Crystal; Space group; Theory; Formation energy [eV/atom]; observed
MgHgSi2As4; I-4; r2SCANh; -0.25; -
Pd6InSb; P-6m2; r2SCAN meta-GGA; -0.44; -
Cs3Cu2HgCl9; P-3m1; r2SCAN+U+rVV10; -1.39; -
V3MoCr4; Pmmm; r2SCAN meta-GGA; 0.04; -
RbAu2As; Cmcm; DFT (PBEsol); -0.24; -
MgHf2MnIr2Al2; P-4m2; r2SCAN meta-GGA; -0.70; -
Rb2TiF5; P4/mmm; SevenNet-l3i5 (machine-learned potential); -3.16; -
RbNaPb2P2; P3m1; HSE06 hybrid DFT; -0.27; -
AuAsTe; Ima2; r2SCAN+rVV10; 0.02; -
Cu3SbSe3; Pnma; rev-vdW-DF2; -0.12; formation enthalpy = -164 kJ/mol (powder, 298 K, EMF)
BaGa2AlSi; Imm2; r2SCAN meta-GGA; -0.37; -
SrCuVSe3; P2_1/m; r2SCAN meta-GGA; -1.23; -
Ge3C; R-3m; DFT-LDA; 0.59; -
niobium-germanium; I-4; r2SCAN meta-GGA; -0.35; -
CsRu2As2; I4/mmm; r2SCAN meta-GGA; -0.49; -
BiTaO4; Pnna; HSE06 hybrid DFT; -2.26; -